First-principles data

HISS+SOC run on MoCuZn in P4mm, tetragonal finished: volume = 13.6 Å³/atom
DFT (r2SCAN) run on Ti6NbRh5 in Immm, orthorhombic finished: volume = 15.0 Å³/atom
r²SCAN+rVV10 run on TlBiCdBr6 in P-31c, trigonal finished: volume = 35.3 Å³/atom
hybrid DFT (HSE06) run on VW in Cmmm, orthorhombic finished: volume = 14.5 Å³/atom
DFT (r2SCAN) run on ZrBi in P213, cubic finished: volume = 24.5 Å³/atom [expt.: ZrBi (Cmcm): volume = 24.80 Å³/atom (293 K, diffraction)]
DFT-PBEsol run on W7Ni in Im-3m finished: volume = 15.1 Å³/atom
rigid-ion Morse (force field) run on rutile SnO2 in P42/mnm, +1.6% uniaxial strain along [110] finished: volume = 12.1 Å³/atom [expt.: unstrained SnO2 (P42/mnm): volume = 11.92 Å³/atom (diffraction)]
SG4 run on Sc6SiGe2Se3 in C2/m, monoclinic finished: volume = 19.9 Å³/atom
PET-MAD-S 1.6 (machine-learned potential) run on Zn2Hg4Se5Te in P3m1, +1% biaxial strain in the (10-10) plane finished: volume = 28.5 Å³/atom
hybrid DFT (HSE06) run on NbRuRhCu in Pmmm, orthorhombic finished: volume = 13.9 Å³/atom
r²SCAN+U run on MnRuO4 in I41md, tetragonal finished: volume = 10.0 Å³/atom
hybrid DFT (HSE06) run on Ag3VS3Te in R3m, rhombohedral finished: volume = 28.8 Å³/atom
DFT (r2SCAN) run on BaCaCdSb2 in Cmc21, orthorhombic finished: volume = 33.5 Å³/atom
r²SCAN+rVV10 run on Ga2TeSe4 in I4/m, tetragonal finished: volume = 25.8 Å³/atom
r²SCAN+rVV10 run on C2H6ClN5 in P212121 finished: volume = 10.5 Å³/atom [expt.: volume = 10.23 Å³/atom (293 K, diffraction)]
hybrid DFT (HSE06) run on LaCu4In in F-43m finished: volume = 17.1 Å³/atom